First-principles data

Zr2FeCo in Fm-3m by DFT (r2SCAN) → computed E<sub>gap</sub> 0.00 eV
fluorite CdF2 in Fm-3m, at 9 GPa by GW (G₀W₀@PBE) → computed E<sub>gap</sub> 5.77 eV; vs experiment: CdF2 (cubic fluorite, Fm-3m) at ambient pressure: band gap = 8.0 eV
MoPo<sub>3</sub>O<sub>9</sub> in R-3 by r2SCAN+rVV10 → computed E<sub>gap</sub> 2.66 eV
FeSnF<sub>6</sub> in R-3 by DFT (PBE) → computed E<sub>gap</sub> 0.00 eV
RhPtAgAl3 in P4mm by DFT (PBE) → computed E<sub>gap</sub> 0.00 eV
sodium indate in R-3m, ε<sub>biax</sub> = +2.4% in the (0001) plane by DFT (LDA) → computed E<sub>gap</sub> 1.93 eV; vs experiment: unstrained NaInO2 (rhombohedral delafossite, R-3m): band gap = 3.9 eV (powder, diffuse reflectance spectroscopy)
aluminium antimonate in P-42<sub>1</sub>m by r2SCAN+D4 → computed E<sub>gap</sub> 2.62 eV
FeBeSi in Fdd2 by DFT (r2SCAN) → computed E<sub>gap</sub> 0.94 eV
Be(OCN)<sub>2</sub> in P-4m2 by r2SCAN+rVV10 → computed E<sub>gap</sub> 5.14 eV
TcPt<sub>3</sub> in Pm-3m by DFT (r2SCAN) → computed E<sub>gap</sub> 0.00 eV
aphthitalite (tripotassium sodium disulfate) by hybrid DFT (HSE06) → computed E<sub>gap</sub> 7.46 eV
strontium dibromide in Fm-3m, at the lattice parameters of SrCl<sub>2</sub> by hybrid DFT (HSE06) → computed E<sub>gap</sub> 5.34 eV
As<sub>8</sub>O<sub>4</sub> in I-42m by hybrid DFT (HSE06) → computed E<sub>gap</sub> 1.68 eV
Rb<sub>2</sub>CaH<sub>4</sub> in I4/mmm by DD-RSH-CAM with spin-orbit coupling → computed E<sub>gap</sub> 6.22 eV
AgCa<sub>2</sub>YS<sub>4</sub> in P2/m by DFT (r2SCAN) → computed E<sub>gap</sub> 1.29 eV
Cr<sub>2</sub>MnRu<sub>3</sub>Ge<sub>2</sub> in P-4m2 by DFT (PBEsol) → computed E<sub>gap</sub> 0.00 eV
CrZnAsSe in P3m1 by DFT (r2SCAN) → computed E<sub>gap</sub> 0.00 eV
LuBiAl2O6 in P4/mmm, at 2.5 GPa by HSE06@PBE → computed E<sub>gap</sub> 4.35 eV
CsLuSn in P4/nmm by hybrid DFT (HSE06) → computed E<sub>gap</sub> 1.24 eV
GaAlN<sub>2</sub>, film, in (11-20) orientation,, ~8 Å thick by DFT (LDA) → computed E<sub>gap</sub> 2.08 eV
3C-carborundum, -2% uniaxial deformation along [110] by PBE0 → computed E<sub>gap</sub> 2.77 eV; vs experiment: unstrained SiC (beta, F-43m): band gap = 2.4 eV
Rb<sub>2</sub>ReO<sub>4</sub> in C2/m by DFT (r2SCAN) → computed E<sub>gap</sub> 1.20 eV
InGaS2 in I4/mcm by hybrid DFT (HSE06) → computed E<sub>gap</sub> 0.43 eV
NiCu in P4/mmm, at the lattice parameters of IrCu by DFT (LDA) → computed E<sub>gap</sub> 0.00 eV